DFT results

Crystal, Space group, Case, Functional, Remark, Highest zone-center phonon [cm⁻¹], measured
Pb2Hg2Se3Te, "P3m1, no. 156", -, LDA, without LO-TO splitting, 161, -
Ag2As2Se5, "C2/m, no. 12", -, r2SCAN+rVV10, without LO-TO splitting, 280, -
BaAg2Se2, "P-3m1, no. 164", -, HSE, without LO-TO splitting, 157, -
Rb2KTlI4, "P2/m, no. 10", -2.4% [100] uniaxial strain, GGA-PBEsol, without LO-TO splitting, 108, -
Fe5Li, P4/mmm, -, GGA-PBEsol, doubtful; without LO-TO splitting, 405, -
SiN2, "Pa-3, no. 205", (001) in-plane biaxial strain of +2.4%, LDA, without LO-TO splitting, 1011, -
BaCu2Te2, "P-3m1, no. 164", in the unit cell of SrCu2Te2, HSE, without LO-TO splitting, 154, -
AgCu, "P4/mmm, no. 123", -, AM05, without LO-TO splitting, 210, -
NiCuAl2, "I-4m2, no. 119", -, MACE-MPA-0 (machine-learned potential), without LO-TO splitting, 372, -
Ni3Co2, "C2/c, no. 15", -, MEAM (force field), without LO-TO splitting, 309, -
Y4HfZrN6, "C2/m, no. 12", "(001) biaxial strain, ε_∥ = -3.6%, ε_⊥ = 0", r²SCAN, without LO-TO splitting, 626, -
Ba2Mn2FeCoP4, "C222, no. 21", at a pressure of 9 GPa, GGA-PBEsol, without LO-TO splitting, 468, -
RbAuS, "Cmcm, no. 63", -, MACE-MPA-0 (machine-learned potential), doubtful: it relaxed to a cell whose proportions differ from the given one's by over 8%; without LO-TO splitting, 340, -
RuTe2, Pa-3, -, GGA-PBEsol, without LO-TO splitting, 237, "highest zone-centre phonon 247 cm⁻¹ (single crystal, 80 K, far-infrared reflectance peak)"
Zn3In, "I4/mmm, no. 139", -, GGA-PBEsol, without LO-TO splitting, 161, -
Ba2ZnO3, "Immm, no. 71", -, SevenNet-l3i5 (machine-learned potential), without LO-TO splitting, 424, -